Computed values

With r2SCAN, we obtain for Rh2O3(II)-type Al$_2$O$_3$ a calculated band gap of 6.57 eV. Experimentally, Al2O3 (R-3c) has a band gap of 8.8 eV.

With r2SCAN+U, we obtain for RbCrHfF7 [Cmcm] a density of 4.91 g/cm³ and an energy above competing phases of 19 meV/atom.